Computed values

SevenNet-0 (machine-learned potential) predicts that SnHfO3 (#160) has a formation energy from the elements of -2.58 eV per atom. r2SCAN meta-GGA predicts that AgAl3O5 (#14) has a formation energy from the elements of -2.77 eV per atom. In experiments on YbPO4 (I41/amd), the formation enthalpy is -1937 kJ/mol (powder, 298 K, oxide-melt drop solution calorimetry). SCAN gives zircon-type YbPO4 a formation energy from the elements of -3.09 eV per atom. r2SCAN meta-GGA predicts that NaTlO2 (R-3m) has a formation energy from the elements of -1.21 eV per atom. r2SCAN meta-GGA gives a random solid solution of Mo0.5Cr1.5B (#140) a formation energy from the elements of -0.19 eV per atom. r2SCAN+rVV10 predicts that Sr6Sn2ON (#225) has a formation energy from the elements of -1.30 eV per atom. TM predicts that Ta4Ti2C3 (#157) has a formation energy from the elements of -0.69 eV per atom. r2SCAN meta-GGA gives MgCrN2 (Pna21) a formation energy from the elements of -0.82 eV per atom. r2SCAN meta-GGA predicts that La4N (#221) (no spin) has a formation energy from the elements of -0.54 eV per atom. PET-OMAD-S (machine-learned potential) predicts that ZrPdCuIn (#215) has a formation energy from the elements of -0.50 eV per atom. r2SCAN meta-GGA gives MnCrB4 (#191) (2 + 2 superlattice) (remark: doubtful) a formation energy from the elements of -0.32 eV per atom. HSE06 hybrid DFT gives In4SSe5 (C2/m) (remark: doubtful: it includes the strain energy of another functional's geometry) a formation energy from the elements of -0.54 eV per atom.